Simulation summary

Compound & Space group & System & Theory & Remark & Result & observed \\
\hline
Ag1 P3 Se6 & C2 & - & r²SCAN and r²SCAN+rVV10 & signs depend on the cell's orientation & electronic EO coefficient r$_{22}$^el -3.36 pm/V; electronic EO coefficient r$_{41}$^el -1.02 pm/V; electronic EO coefficient r$_{61}$^el -1.05 pm/V; electronic EO coefficient r$_{52}$^el -0.95 pm/V; electronic EO coefficient r$_{43}$^el 0.70 pm/V; electronic EO coefficient r$_{32}$^el 1.25 pm/V & - \\
MgTa4Pt5 & P4/mmm & - & DFT-r2SCAN & - & principal component of the electric field gradient at the magnesium site 0.11 ×10²¹ V/m²; asymmetry parameter of the electric field gradient at Mg 0.00; Mg quadrupolar coupling constant C$_{Q}$ (absolute value) 0.511 MHz; frequency of the uppermost Mg NQR line 0.153 MHz & - \\
GdH3 & P-3c1 & - & DFT-HSE06 & - & calculated VBM–CBM gap 0.49 eV & GdH3 (P-3c1): optical gap 2.55 eV (at an unstated temperature, by optical transmission, on a film) \\
Ir4ZnGa2Ge3 & P21212 & - & DFT-r2SCAN & - & rigidity modulus 84 GPa; modulus of elasticity in tension 219 GPa & - \\
C1 S1 Sc4 Te2 & P2/m & - & DFT-r2SCAN & - & C$_{abs}$/V of a small sphere in water (400–700 nm) 12 μm²/μm³; C$_{abs}$/V of a small sphere in water (700–1350 nm) 8.5 μm²/μm³ & - \\
As1 Rh1 Te1 & P2$_{1}$3 & - & r²SCAN with spin–orbit coupling & The undoped crystal's own electrons and holes change the coefficient by 10 μV/K or more up to 10¹⁸ per cm³ at 600 K and up to 10¹⁹ at 900 K, and the second set's often at heavier doping and lower temperature too. Those values hang on the gap, and on giving electrons and holes the same relaxation time. r2SCAN usually makes a gap too narrow. HSE06 gives these bands a gap of 0.96 eV & intrinsic S at 600 K 356 μV K⁻¹; intrinsic S at 900 K 196 μV K⁻¹ & - \\
Ni2 Rh5 Ru1 & I4/mmm & - & DFT-r2SCAN & - & per-atom electron population of the occupied Ni(3d) states 8.7; occupied Ni 3d band centre relative to E$_{F}$ -2.23 eV; per-atom electron population of the occupied Ru(4d) states 7.2; occupied Ru 4d band centre relative to E$_{F}$ -2.95 eV; per-atom electron population of the occupied Rh(4d) states 8.2; occupied Rh 4d band centre relative to E$_{F}$ -3.07 eV & - \\
As1 Fe2 Ni9 & P4/mmm & - & DFT (LDA) & - & average DOS within approximately ±0.4 eV of the Fermi level 0.930 states/eV per atom; spin polarisation near the Fermi level -43.88 %; largest local spin magnetic moment μ$_{spin}$ 2.863 Bohr magnetons & - \\
GaSb covered by a-Al$_{2}$Hf$_{2}$O$_{7}$ & - & - & dielectric-dependent PBE0 & a learned potential made the glass; this method failed its lab check & calculated insulator band gap 6.642 eV & - \\
Cu3 O12 Sn4 Sr1 & Im-3 & - & DFT-r2SCAN & - & asymmetry parameter of the electric field gradient at Sn 0.00; principal component of the electric field gradient at the oxygen site -8.88 ×10²¹ V/m²; asymmetry parameter of the electric field gradient at O 0.55; O quadrupolar coupling constant C$_{Q}$ (absolute value) 5.49 MHz; frequency of the uppermost O NQR line 1.57 MHz & - \\
reidite (ZrSiO$_{4}$) & I4$_{1}$/a & pressure: 16 GPa & HSE06+BSE & - & binding energy of the first direct exciton 0.776 eV; excitation energy of the lowest-lying bright excitonic state 5.581 eV; E$_{onset}$ (α = 10 μm⁻¹) 5.451 eV; reflectance at 589 nm 12.60 %; refractive index at 589 nm 2.100 & ZrSiO4 (zircon, I41/amd) at ambient pressure: refractive index 1.95 (at 589 nm) \\
NbNi2 & Fd-3m & - & DFT-PBEsol & - & average DOS within approximately ±0.2 eV of the Fermi level 1.680 states/eV per atom & - \\
Ca2Bi2Se5 & P-3m1 & - & r²SCAN with spin–orbit coupling & The undoped crystal's own electrons and holes change the coefficient by 10 μV/K or more up to 10¹⁸ per cm³ at 600 K and up to 10¹⁹ at 900 K, and the second set's often at heavier doping and lower temperature too. Those values, of which some even have their sign reversed, hang on the gap, and on giving electrons and holes the same relaxation time. r2SCAN usually makes a gap too narrow. HSE06 gives these bands a gap of 0.72 eV & intrinsic charge-carrier density (n$_{i}$, 300 K) 2.3e+14 cm⁻³; intrinsic charge-carrier density (n$_{i}$, 600 K) 1.5e+17 cm⁻³; intrinsic charge-carrier density (n$_{i}$, 900 K) 1.8e+18 cm⁻³ & - \\
Br6 Na4 Sr1 & Cmcm & - & r²SCAN+rVV10 & - & per-atom electron population of the occupied Br(4p) states 5.8; DOS-weighted average of E − E$_{VBM}$ over occupied Br 4p states -1.10 eV & - \\
Be1 O2 Zn1 & I-42d & - & DFT-r2SCAN & - & rigidity modulus 88.5 GPa; modulus of elasticity in tension 229 GPa; Poisson's ratio 0.29; density ρ 4.93 g cm⁻³; inverse volume compressibility 181 GPa; universal anisotropy 1.0 & - \\
Ru2 Sc1 V1 & P4/mmm & - & DFT-r2SCAN & - & mean imaginary dielectric constant ε₂ due to interband transitions at wavelengths of 800 to 2500 nm 27 & - \\